Simulation summary

At the r2SCAN+rVV10 level, SbCl3F2 in I-4 shows an average Bader volume of Sb of 10.8 Å^3, an average Bader volume of Cl of 32.5 Å^3 and an average Bader volume of F of 15.2 Å^3.
According to GGA-PBEsol, Br6 K2 Pt1 in P4/mnc (remark: doubtful) has a hole effective mass (harmonic mean over directions) of 1.115 mₑ.
According to r2SCAN+U+rVV10, Br6 Cr1 In1 K2 in P2$_1$/c has a band center ε_3d − E$_{VBM}$ of occupied Cr states of -3.10 eV, a n(Br 4p) per atom summed over filled states of 5.5 and a band center ε_4p − E$_{VBM}$ of occupied Br states of -2.87 eV.
According to r2SCAN meta-GGA, Hf4GePN2 in P-6m2 has a real relative permittivity (n² − k²) at 633 nm of -0.90 and an ε$_2$ at 633 nm of 22.
According to r2SCAN meta-GGA, Ni4 Sn2 Sr1 in I4/mcm has a R at λ = 450 nm of 37 %, a R at λ = 550 nm of 39 %, a R at λ = 633 nm of 43 % and a R at λ = 650 nm of 44 %.
According to HSE06 hybrid DFT, La2 Mo1 O6 in C2/c has a calculated direct band gap of 3.77 eV and a calculated band gap in the presence of spin-orbit coupling of 3.72 eV. Measurements on La2 Mo1 O6 (I-42m) find a band gap of 3.65 eV (powder, absorption edge from reflection spectrum).
At the PBEsol+SOC level, B1 Fe3 in Pnma shows a net spin moment of 1.2 μ_B/atom.
According to r2SCAN meta-GGA, B4 Ca1 Sc1 in P6/mmm has an electric field gradient V$_{zz}$ at Ca of -3.01 ×10²¹ V/m², an asymmetry parameter of the electric field gradient at Ca of 0.00, a magnitude of the Ca quadrupole coupling constant of 2.97 MHz, a Ca NQR frequency ν$_{NQR}$ (highest line) of 0.637 MHz, an electric field gradient V$_{zz}$ at Sc of 1.26 ×10²¹ V/m² and an asymmetry parameter of the electric field gradient at Sc of 0.00.
At the HSE06 hybrid DFT level, Bi2 Br3 Cl6 Rb3 in P321 shows a calculated E$_g$ of 3.7 eV.
At the r2SCAN+U level, Hf2 Mo1 O6 in P-1 (600 K) shows a phonon thermal conductivity of 8.9 W/m-K, a lattice thermal conductivity without isotope scattering of 9.0 W/m-K, a κ$_{lat}$ (grain size 100 nm) of 6.2 W/m-K, a lattice thermal diffusivity of 2.6 mm²/s, a constant-volume volumetric heat capacity ρc_v of 3.42 MJ/(m³ K) and a heat-capacity-weighted anharmonic phonon linewidth as a percentage of frequency of 2.9.
At the r2SCAN meta-GGA level, Pt2 Si4 Sr3 in C2/m shows an imaginary part of the interband dielectric function at 3 eV of 7.2 and an imaginary part of the interband dielectric function at 5 eV of 5.6.
At the r2SCAN with HSE06 band edges level, substitutional F on the O site in In1 Li1 Mo3 O8 in P3m1 (3d site at (0.16, 0.84, 0.78), at the chemical potential limit giving the lowest defect formation energy) (remark: further charges may be stable) shows a midgap formation energy of 0.31 eV.
At the r2SCAN meta-GGA level, Ni2 Sc1 Y1 in Fm-3m shows a R at λ = 450 nm of 39 %, a R at λ = 550 nm of 40 %, a R at λ = 633 nm of 42 % and a R at λ = 650 nm of 44 %.
At the r2SCAN meta-GGA level, Cu4 Mg1 Zr1 in F-43m (remark: metallic, and in good metals electrons carry most of the heat) shows a κ$_e$ (Wiedemann–Franz, 300 K) of 30 W/m-K, a Pugh's ratio B/G of 2.09, a longitudinal sound velocity v$_L$ of 5.42 km/s, a transverse sound velocity of 2.93 km/s, an average acoustic velocity of 3.27 km/s, a Debye temperature T$_D$ of 401 K and a minimum lattice thermal conductivity κ$_{min}$ of 1.1 W/m-K.
According to r2SCAN meta-GGA, In3 Mg1 Sn4 Sr2 in P-4m2 has a colour parameter L* of 82, a CIELAB red-green coordinate a* of -2, a b* of -1 and a CIELAB chroma C* of 2.
According to r2SCAN meta-GGA, Cd1 Mg4 Pt3 in P4/mmm has a ΔE$_f$ of -0.7 eV/atom.